Computed values

Task: estimate the rSCAN result for zinc-blende ZnTe ((110) in-plane biaxial strain of -1.5%).
Answer: average volume per atom 28 Å³/atom
Measurements on unstrained ZnTe (F-43m) find a volume of 28.22 Å³/atom (diffraction).